Compound, Space group, Case, Method, Remark, Result, measured
cubic dilithium oxide (Li2O), Fm-3m, -, GGA-PBE, -, electron effective mass 0.66 electron masses, -
tetragonal ordered Cd0.5Zn0.5Te, P-4m2, "temperature: 300, bands: hse06, carriers: electrons, doping: 19", phonons at Γ and the response to a field (r²SCAN+rVV10), -, "static permittivity, as AMSET was given it 10.5; polar phonon's effective energy 22 meV", -
diamond (carbon), -, -2% (001) biaxial strain, GGA-PBEsol, -, lowest optical phonon at the zone centre (negative if imaginary) 1342 cm⁻¹; mean electronic relative permittivity 5.828; mean lattice thermal conductivity at 300 K 2762 W/(m K); lattice thermal conductivity across the c axis at 300 K 2742 W/(m K); lattice thermal conductivity along the c axis at 300 K 2801 W/(m K); mean lattice thermal conductivity at 300 K with a single isotope of each element 3724 W/(m K), "unstrained C (Fd-3m): thermal conductivity 2200 W/(m K) (300 K); unstrained C (diamond, Fd-3m): electronic permittivity 5.66 (square of refractive index), thermal conductivity 2000 W/(m K)"
cubic AlLa3, Pm-3n, -, r²SCAN, -, volume 32.5 Å³ per atom, -
"CuAlO2 doped to 10^17.6 cm⁻³ with magnesium, grown at 1100 °C in 10^−0.5 bar of hydrogen with anion and copper shares of 1 and 0 respectively, and subsequently annealed at 550 °C", -, -, VASP (PBEsol), "hydrogen from H2 or its compound with the anion, whichever gives it the lower chemical potential; in holes, at the solubility limit", log10 of the doping limit per cm³ 20.83, -
trigonal Zr2TiN3, P-3m1, -, WC, doubtful: it includes the strain energy of another functional's geometry, formation energy -2.13 eV per atom, -
orthorhombic Ti2AlO5, Cmcm, -, r²SCAN, -, largest atomic moment 0.34 μB; magnetisation 0.13 T; size of the spin polarisation at Fermi level 100 %; lead of parallel spins over the best other order 5 meV per magnetic atom, -
o-hafnium(IV) oxide, Pca2_1, -, HSE, -, magnetic moment 0.00 μB per atom, -
tetragonal TcLi3O5, P4/nmm, -, r²SCAN, -, magnetic moment 0.00 μB per atom, -
trigonal BiAs2Te3I3, P31m, -, r²SCAN+rVV10, -, density 5.99 g/cm³; energy above competing phases 11 meV/atom; cohesive energy 2.50 eV/atom, -
tetragonal Tl4CsI5, P4/mmm, -, r²SCAN+rVV10, -, density 6.84 g/cm³; energy above competing phases 17 meV/atom; cohesive energy 2.67 eV/atom, -
trigonal LaPbSbO6, P312, -, r²SCAN, -, volume 14.9 Å³ per atom, -